DFT results

| compound | symmetry | system | functional | remark | result | experiment |
|---|---|---|---|---|---|---|
| Y5PdS4 | C2/m | - | DFT (r2SCAN) | - | states at the Fermi level 0.45 per eV per atom | - |
| Tl3U | Pm-3m | Hf_U defect, 1-in-8 replacement | DFT (PBEsol) | - | density of states within about 0.4 eV of the Fermi level 1.563 states/eV per atom; spin polarisation near the Fermi level 6.15 %; net spin moment of the cell 3.458 μB; largest spin moment on one atom 2.574 μB | - |
| crystalline HfZrC2 on a-HfO2, interfacial oxygen 2 nm⁻² | - | - | DFT (r2SCAN) | a learned potential made the glass | work function of the parted electrode 4.611 eV; unrelaxed work of separation 3.425 J/m² | - |
| SnGe7 | P-43m | - | GW (G0W0 from HSE06) | - | computed least direct gap 0.20 eV; quasiparticle weight at valence top 0.77; quasiparticle weight at conduction bottom 0.77 | SnGe7 (alloy, Fd-3m): band gap = 0.46 eV (film, 295 K, photoluminescence peak) |